DFT results

[HISS] Fe2CoGe (P4/mmm), -0.5% isotropic strain within the (100) plane: density of states N(E) averaged over approximately E_F ± 0.2 eV = 0.280 states/eV per atom, spin polarisation in the vicinity of the Fermi level = -20.22 %, maximum local spin moment = 3.271 Bohr magnetons, strain-induced change in total energy = 0.286 meV per atom, average in-plane normal stress (+ tensile, − compressive) = -0.967 GPa
[PET-OMAD-S+D3(BJ) (machine-learned potential)] C32H16O6 (P21/c), P = 1 GPa: cell volume per atom = 9.2 A^3/atom; vs experimental value: C32H16O6 (P21/c) at ambient pressure: volume = 10.56 Å³/atom (diffraction)
[r2SCAN] Ti3Si (Pm-3m): theoretical electronic band gap = 0.00 eV
[r²SCAN shifted to the HSE06 gap] Sr4HgSn2 (R-3m): theoretical absorption edge offset above E_g = 0.65 eV, threshold energy for direct absorption of 10 per micrometer = 1.08 eV, direct contribution to the absorption coefficient at 589 nm = 77 per μm, ideal solar cell efficiency η (thickness L = 0.5 μm, direct absorption) = 4.4 %
[r²SCAN+rVV10] calcium chromate (101) with a strontium fluoride (110) overlayer, fit 3: work of separation (WoS) = 0.959 J m⁻², minimum interfacial distance = 2.29 Å, interfacial dipole shift = -0.210 eV
[PBEsol+DMFT at 600 K with a fixed double counting] Ti3Ge (I-4): magnetic-ion share of the DMFT DOS at the gap edge where that share is smaller (0 if gapless or if a wide band sets the gap) = 0.00 %
[r²SCAN+rVV10] C5H5NICl (P-1): ⟨q_Bader⟩(C) = 0.24 e, ⟨q_Bader⟩(H) = 0.22 e, ⟨q_Bader⟩(N) = -1.37 e, ⟨q_Bader⟩(I) = -0.70 e, ⟨q_Bader⟩(Cl) = -0.18 e
[r2SCAN] LaLu5IrSe2 (Amm2): formation energy per atom = -0.94 eV/atom
[r2SCAN] Ti2VSe4 (C2/m): electron effective mass at 6° from the normal to the ab plane = 1.5 m_e, electron m* at 6° relative to the a axis = 3.3 m_e, m_e* along b = 5.1 m_e
[r²SCAN+rVV10] C13H12N2O2 (P-1): density-of-states mass of conduction electrons = 11 m_e, effective density of states for electrons at room temperature = 9e+20 cm⁻³, CB1–CB2 separation = 0.23 eV, effective hole mass = 7.7 m_e, hole density-of-states effective mass = 8.2 m_e, valence-band effective DOS at room temperature = 5.9e+20 cm⁻³
[r²SCAN+rVV10] K4MgS3 (C2221): crystallographic density D_x = 1.93 g/cm3, cohesive energy = 3.05 eV/atom
[r2SCAN] V2MnRu5 (I4/mmm): ⟨q_Bader⟩(V) = 1.12 e, ⟨q_Bader⟩(Mn) = 0.48 e, ⟨q_Bader⟩(Ru) = -0.54 e